Simulation summary

Task: estimate the r2SCAN+U result for Ca2ZnPuO6 in No. 14.
Answer: volume 12.7 Å³ per atom

Task: estimate the r2SCAN+rVV10 result for InAsTe3 in No. 8 (NSP calculation).
Answer: volume 30.6 Å³ per atom

Q: What does r²SCAN give for α-cristobalite aluminum orthophosphate?
A: The volume is 14.7 Å³ per atom.
Experimentally, AlPO4 (P3221) has a volume of 12.88 Å³/atom (298 K, diffraction).

Q: What does WC give for Ba2TeCl2 in No. 164?
A: The volume is 35.9 Å³ per atom.

Task: estimate the MACE-MPA-0 (machine-learned potential) result for cubic perovskite cesium trichlorostannate.
Answer: volume 35.6 Å³ per atom
Measurements on it find a volume of 33.35 Å³/atom (diffraction).

Task: estimate the HSE06+D3(BJ) result for C4H5BrClN3 in No. 2 (at 1 gigapascals).
Answer: volume 11.2 Å³ per atom
In the lab, C4H5BrClN3 (P-1) at ambient pressure shows a volume of 11.97 Å³/atom (158 K, diffraction).

Q: What does r²SCAN give for Pt2ZnIn in No. 123?
A: The volume is 15.8 Å³ per atom.

Q: What does r²SCAN give for Pd2Sn3 in No. 194 (-1.5% (10-10) biaxial strain)?
A: The volume is 21.3 Å³ per atom.

Q: What does PET-OMat-S (machine-learned potential) give for MgLa3N in Pmmm (-3% biaxial strain in the (010) plane)?
A: The volume is 26.7 Å³ per atom.

Task: estimate the rev-vdW-DF2 result for InGaPAs in R3m.
Answer: volume 24.7 Å³ per atom

Q: What does r²SCAN give for Sc3Ti4N8 in No. 12?
A: The volume is 10.8 Å³ per atom.

Q: What does r2SCAN+rVV10 give for Mn4AlC2As in No. 187 (spin-polarized, FM)?
A: The volume is 11.3 Å³ per atom.